Calculated properties

Compound; Space group; Theory; Phonon entropy at 50 K [J/(mol K)]; Phonon entropy at 100 K [J/(mol K)]; Phonon entropy at 200 K [J/(mol K)]; Phonon entropy at 298 K [J/(mol K)]; Phonon entropy at 600 K [J/(mol K)]; Phonon entropy at 1000 K [J/(mol K)]; experiment
WNa2O4; Fd-3m; DFT-r2SCAN; 12.6; 44.1; 108.5; 158.9; 263.9; 348.6; standard entropy = 161.1 J/(mol K) (298.15 K, low-temperature calorimetry)
NaBeAs; P63/mmc; DFT-r2SCAN; 6.6; 25.2; 57.0; 81.0; 128.4; 165.6; -